Within r²SCAN, chalcopyrite silver selenogallate is found to have a r2SCAN band gap at 300 K of 0.79 eV. Experiment gives it a band gap of 1.83 eV.